DFT results

[r²SCAN+rVV10] AgVP2Se6 in P1, triclinic: highest phonon frequency ω_max = 498 cm-1, first moment of the normalized phonon density of states = 186 cm-1, θD (from mean phonon frequency) = 356 K, widest gap in the phonon density of states = 102 cm-1, zero-point vibrational energy = 34.5 meV per atom, cV(298 K) = 0.328 J/(g K)
[DFT (r2SCAN)] B2 argentous fluoride (remark: may be too low, without LO-TO splitting): highest phonon frequency ω_max = 297 cm-1
[DFT (r2SCAN)] potassium heptafluoroprotactinate(V) in C2/c, monoclinic: highest phonon frequency ω_max = 545 cm-1, first moment of the normalized phonon density of states = 227 cm-1, θD (from mean phonon frequency) = 436 K, widest gap in the phonon density of states = 19 cm-1, zero-point vibrational energy = 42.2 meV per atom, cV(298 K) = 0.500 J/(g K)
[r²SCAN+rVV10] SrCaAuSb in F-43m: highest phonon frequency ω_max = 195 cm-1, highest zone-centre LO frequency = 169 cm-1, first moment of the normalized phonon density of states = 95 cm-1, θD (from mean phonon frequency) = 182 K, widest gap in the phonon density of states = 10 cm-1, zero-point vibrational energy = 17.7 meV per atom
[r²SCAN+U] chromium niobium oxide (CrNb2O6) in P42/mnm, tetragonal (remark: may be too low, without LO-TO splitting): highest phonon frequency ω_max = 782 cm-1
[r²SCAN+rVV10] La3HfSb5 in P63/mcm: highest phonon frequency ω_max = 172 cm-1, first moment of the normalized phonon density of states = 107 cm-1, θD (from mean phonon frequency) = 206 K, widest gap in the phonon density of states = 0 cm-1, zero-point vibrational energy = 20.0 meV per atom, cV(298 K) = 0.182 J/(g K) [lab value: Debye temperature 232 K (calorimetric, relaxation calorimetry)]
[DFT (r2SCAN)] barium magnesium ruthenium oxide (Ba3MgRu2O9) in P-3m1, trigonal: highest phonon frequency ω_max = 744 cm-1, first moment of the normalized phonon density of states = 316 cm-1, θD (from mean phonon frequency) = 606 K, widest gap in the phonon density of states = 24 cm-1, zero-point vibrational energy = 58.8 meV per atom, cV(298 K) = 0.385 J/(g K)
[DFT (r2SCAN)] sodium zinc orthosilicate in Pc, monoclinic: highest phonon frequency ω_max = 988 cm-1, highest zone-centre LO frequency = 988 cm-1, first moment of the normalized phonon density of states = 386 cm-1, θD (from mean phonon frequency) = 741 K, widest gap in the phonon density of states = 258 cm-1, zero-point vibrational energy = 71.8 meV per atom
[DFT (r2SCAN)] Cu2MgSiSe4 in I-42m, tetragonal: highest phonon frequency ω_max = 431 cm-1, highest zone-centre LO frequency = 431 cm-1, first moment of the normalized phonon density of states = 181 cm-1, θD (from mean phonon frequency) = 347 K, widest gap in the phonon density of states = 92 cm-1, zero-point vibrational energy = 33.7 meV per atom
[r²SCAN+U] barium gadolinium nickel oxide (BaGd2NiO5) in Immm, orthorhombic: highest phonon frequency ω_max = 763 cm-1, highest zone-centre LO frequency = 763 cm-1, first moment of the normalized phonon density of states = 269 cm-1, θD (from mean phonon frequency) = 515 K, widest gap in the phonon density of states = 137 cm-1, zero-point vibrational energy = 49.9 meV per atom
[r²SCAN+rVV10] Zn(C2NF3)2(AsF6)2 in P21/c, monoclinic: highest phonon frequency ω_max = 2413 cm-1, first moment of the normalized phonon density of states = 449 cm-1, θD (from mean phonon frequency) = 861 K, widest gap in the phonon density of states = 1170 cm-1, zero-point vibrational energy = 83.4 meV per atom, cV(298 K) = 0.751 J/(g K)
[DFT (r2SCAN)] octalithium stannate in R-3, rhombohedral: highest phonon frequency ω_max = 766 cm-1, highest zone-centre LO frequency = 766 cm-1, first moment of the normalized phonon density of states = 413 cm-1, θD (from mean phonon frequency) = 793 K, widest gap in the phonon density of states = 20 cm-1, zero-point vibrational energy = 76.9 meV per atom
[r²SCAN+rVV10] germanium(II) fluoride in P212121, orthorhombic: highest phonon frequency ω_max = 595 cm-1, highest zone-centre LO frequency = 595 cm-1, first moment of the normalized phonon density of states = 216 cm-1, θD (from mean phonon frequency) = 415 K, widest gap in the phonon density of states = 60 cm-1, zero-point vibrational energy = 40.2 meV per atom
[DFT (r2SCAN)] Cs2HAsO4·2H2O in P21/c: highest phonon frequency ω_max = 3425 cm-1, highest zone-centre LO frequency = 3425 cm-1, first moment of the normalized phonon density of states = 794 cm-1, θD (from mean phonon frequency) = 1524 K, widest gap in the phonon density of states = 996 cm-1, zero-point vibrational energy = 147.7 meV per atom
[r²SCAN+rVV10] vanadium(V) chloride in P-1, triclinic: highest phonon frequency ω_max = 464 cm-1, highest zone-centre LO frequency = 462 cm-1, first moment of the normalized phonon density of states = 197 cm-1, θD (from mean phonon frequency) = 377 K, widest gap in the phonon density of states = 78 cm-1, zero-point vibrational energy = 36.6 meV per atom
[DFT (r2SCAN)] PbTeO3 in P41: highest phonon frequency ω_max = 761 cm-1, highest zone-centre LO frequency = 761 cm-1, first moment of the normalized phonon density of states = 274 cm-1, θD (from mean phonon frequency) = 527 K, widest gap in the phonon density of states = 235 cm-1, zero-point vibrational energy = 51.0 meV per atom
[DFT (r2SCAN)] CuTh2(PO4)3 in C2/c, monoclinic: highest phonon frequency ω_max = 1241 cm-1, highest zone-centre LO frequency = 1241 cm-1, first moment of the normalized phonon density of states = 459 cm-1, θD (from mean phonon frequency) = 880 K, widest gap in the phonon density of states = 223 cm-1, zero-point vibrational energy = 85.3 meV per atom
[DFT (r2SCAN)] Sr2ErRuO6 double perovskite: highest phonon frequency ω_max = 771 cm-1, first moment of the normalized phonon density of states = 305 cm-1, θD (from mean phonon frequency) = 585 K, widest gap in the phonon density of states = 107 cm-1, zero-point vibrational energy = 56.8 meV per atom, cV(298 K) = 0.376 J/(g K)
[r²SCAN+rVV10] BaSrMgAs2 in Cmc21: highest phonon frequency ω_max = 294 cm-1, highest zone-centre LO frequency = 294 cm-1, first moment of the normalized phonon density of states = 139 cm-1, θD (from mean phonon frequency) = 267 K, widest gap in the phonon density of states = 19 cm-1, zero-point vibrational energy = 25.9 meV per atom
[DFT (r2SCAN)] Ag5OF5 in C2/m, monoclinic (remark: has imaginary modes; may be too low, without LO-TO splitting): highest phonon frequency ω_max = 375 cm-1
[DFT (r2SCAN)] PbCuAsO4 in P-1: highest phonon frequency ω_max = 867 cm-1, highest zone-centre LO frequency = 867 cm-1, first moment of the normalized phonon density of states = 335 cm-1, θD (from mean phonon frequency) = 642 K, widest gap in the phonon density of states = 168 cm-1, zero-point vibrational energy = 62.3 meV per atom
[r²SCAN+rVV10] Hg3SeS2 in Cc (remark: may be too low, without LO-TO splitting): highest phonon frequency ω_max = 280 cm-1
[DFT (r2SCAN)] BaCa(HPO4)2 in P21/c, monoclinic: highest phonon frequency ω_max = 2840 cm-1, highest zone-centre LO frequency = 2840 cm-1, first moment of the normalized phonon density of states = 614 cm-1, θD (from mean phonon frequency) = 1179 K, widest gap in the phonon density of states = 966 cm-1, zero-point vibrational energy = 114.3 meV per atom
[r²SCAN+rVV10] K2Sn2Se5 in C2/c: highest phonon frequency ω_max = 254 cm-1, highest zone-centre LO frequency = 254 cm-1, first moment of the normalized phonon density of states = 124 cm-1, θD (from mean phonon frequency) = 237 K, widest gap in the phonon density of states = 18 cm-1, zero-point vibrational energy = 23.0 meV per atom